## NdSBr [P21/c]
r2SCAN+D4 results
density: 5.01 g/cm³
energy above competing phases: -10 meV/atom
experimental value: density = 5.1 g/cm³ (monoclinic, X-ray density)

## AgCrSe2 [R3m]
r2SCAN meta-GGA results
net magnetic moment: 0.0 μB/atom
experimental value: saturation moment per atom = 0.7 μB (hexagonal delafossite-type, polar R3m, single crystal, in a saturating field, pulsed-field magnetization)

## orthorhombic cadmium manganite (CdMn<sub>2</sub>O<sub>4</sub>) [Fddd]
WC results
net magnetic moment: 0.0 μB/atom

## B3N2P [I-4m2], +1% biaxial strain in the (100) plane
HSE06@PBE results
calculated smallest direct gap: 2.470 eV

## CuAu-ordered GaAlAs<sub>2</sub>, uniaxially strained by +0.8% along [001]
HSE06@PBE results
calculated band gap: 1.7 eV

## tetragonal Zn<sub>3</sub>S<sub>2</sub>Se [I-4m2]
PBE0@PBE results
calculated smallest direct gap: 3.662 eV

## tetragonal CuBe<sub>3</sub>S<sub>4</sub> [I-42m]
r2SCAN+rVV10 results
formation energy: -0.9 eV/atom

## cadmium telluride (CdTe), +2.25% biaxial strain parallel to (111)
GW (G₀W₀@PBE) results
calculated smallest direct gap: 1.235 eV
experimental value: unstrained CdTe (zinc blende, F-43m): band gap = 1.5 eV